DFT results

[r²SCAN] Sr2HfAlO6 (Fm-3m): lowest ω_opt(Γ) (< 0 if imaginary) = 94.76 cm-1, direction-averaged CLTE at 300 K = 7.701 ppm/K, Grüneisen γ(300 K) = 1.453, constant-pressure heat capacity at 300 K = 204.7 J/(mol K), S at 298.15 K = 221.6 J/(mol K)
[GGA-PBEsol] silicon carbide (SiC) (I212121): lowest ω_opt(Γ) (< 0 if imaginary) = 223.5 cm-1, direction-averaged CLTE at 300 K = 2.246 ppm/K, Grüneisen γ(300 K) = 0.543, constant-pressure heat capacity at 300 K = 31.00 J/(mol K), S at 298.15 K = 23.42 J/(mol K) [experiment: SiC (6H, P63mc): heat capacity 27.6 J/(mol K) (300 K); SiC (hexagonal, P63mc): standard entropy 3.94 cal/(mol K) (298.15 K); SiC (phase not stated): linear thermal expansion coefficient 4.3 10⁻⁶/K (engineering ceramic), Grüneisen parameter 0.76 (300 K)]
[PET-OMAD-S (machine-learned potential)] Sc2PdAg (Fm-3m): lowest ω_opt(Γ) (< 0 if imaginary) = 73.74 cm-1, direction-averaged CLTE at 300 K = 14.39 ppm/K, Grüneisen γ(300 K) = 2.006, constant-pressure heat capacity at 300 K = 98.16 J/(mol K), S at 298.15 K = 158.84 J/(mol K)
[GGA-PBEsol] Sc2GaN3 (Immm): lowest ω_opt(Γ) (< 0 if imaginary) = 93.68 cm-1, direction-averaged CLTE at 300 K = 11.02 ppm/K, Grüneisen γ(300 K) = 2.322, constant-pressure heat capacity at 300 K = 119.28 J/(mol K), S at 298.15 K = 109.68 J/(mol K)
[r²SCAN] InGa2NAs2 (Cm): lowest ω_opt(Γ) (< 0 if imaginary) = 61.85 cm-1, direction-averaged CLTE at 300 K = 7.255 ppm/K, Grüneisen γ(300 K) = 0.988, constant-pressure heat capacity at 300 K = 134.82 J/(mol K), S at 298.15 K = 181.14 J/(mol K)
[PET-OMAD-S (machine-learned potential)] gallium(III) phosphide (GaP) (P42/mnm): lowest ω_opt(Γ) (< 0 if imaginary) = 30.93 cm-1, direction-averaged CLTE at 300 K = 7.378 ppm/K, Grüneisen γ(300 K) = 0.933, constant-pressure heat capacity at 300 K = 44.34 J/(mol K), S at 298.15 K = 54.86 J/(mol K) [experiment: GaP (F-43m): Grüneisen parameter 0.76 (high-temperature value, thermal expansion), standard entropy 50.5 J/(mol K) (298.15 K, adiabatic calorimetry); GaP (cubic, F-43m): linear thermal expansion coefficient 5.3 10⁻⁶/K; GaP (zincblende, F-43m): heat capacity 43.903 J/(mol K) (300 K)]
[PET-OMAD-S (machine-learned potential)] molybdenum triboride (MoB3) (R-3m): lowest ω_opt(Γ) (< 0 if imaginary) = 230.5 cm-1, direction-averaged CLTE at 300 K = 4.017 ppm/K, Grüneisen γ(300 K) = 1.134, constant-pressure heat capacity at 300 K = 59.88 J/(mol K), S at 298.15 K = 42.96 J/(mol K)
[r²SCAN] Ti2S (P63/mmc): lowest ω_opt(Γ) (< 0 if imaginary) = 117.5 cm-1, direction-averaged CLTE at 300 K = 7.678 ppm/K, basal-plane linear expansion coefficient α_⊥ at 300 K = 7.251 ppm/K, linear thermal expansivity along c at 300 K = 8.532 ppm/K, Grüneisen γ(300 K) = 1.318, constant-pressure heat capacity at 300 K = 67.35 J/(mol K) [experiment: Ti2S (η): linear thermal expansion coefficient 10.5 10⁻⁶/K (293 K)]